Computed values

Y4Cu3O4S4 [I-42m] | r2SCAN | width of the hyperbolic frequency range 0.13 eV | average interband ε₂ between 800 and 2500 nm 0.84
Ag3NbTe2S2 [Cmm2] | r2SCAN+rVV10 (remark: without LO-TO splitting) | highest optical phonon frequency at Γ 390 cm⁻¹
calcium gallium oxide (Ca2Ga2O5) [Ima2], Cu(Ca), 1/8 substitution | r2SCAN | net spin magnetisation per cell 1 μ_B | max. atomic spin moment ms 0.662 μ_B
wurtzite MgTe [P63mc], -0.75% biaxial strain in the (0001) plane | HSE12s | softest optical mode frequency at q = 0 (negative if unstable) 41.39 cm⁻¹
ordered Sc3PTe1.5S0.5 [C2/m] | HSE06 | calculated SOC-corrected band gap 0.00 eV
Na2SO3 [P-3] | r2SCAN shifted to the HSE06 gap | refractive index extrapolated to infinite wavelength 1.60 | electronic dielectric constant 2.57 | refractive index n (λ = 589 nm) 1.62 | long-wavelength Δn 0.086 | optical birefringence at 589 nm 0.090 | Abbe's number 53; vs expt.: refractive index = 1.565
intermetallic BaZnGaAl2 [I4mm] | r2SCAN | density of states at the Fermi level 0.37 per eV per atom
Ni14SiP [P4/mmm] | r2SCAN | density of states at the Fermi level 1.27 per eV per atom
sodium aluminum hydride (Na2AlH5) [P4/mmm] | r2SCAN | electron band mass 0.45 m₀
ErPdCu4 [F-43m] | r2SCAN | density ρ 10.36 g/cc | decomposition energy ΔEd (compound minus competing phases) -23 meV/atom | density of states at the Fermi energy 0.62 per eV per atom
K2MoI4O14 [C2/c] | r2SCAN | cell volume per atom 16.3 Å³ per atom; vs expt.: volume = 16.26 Å³/atom (293 K, diffraction)
intermetallic HfAgZn11 [C2/m] | r2SCAN | 5d-projected electron count per Hf site in the occupied bands 3.9 | hafnium 5d band centre (filled states only, Fermi level at zero) -1.99 eV | 4d-projected electron count per Ag site in the occupied bands 9.8 | silver 4d band centre (filled states only, Fermi level at zero) -5.93 eV | 3d-projected electron count per Zn site in the occupied bands 10 | zinc 3d band centre (filled states only, Fermi level at zero) -7.87 eV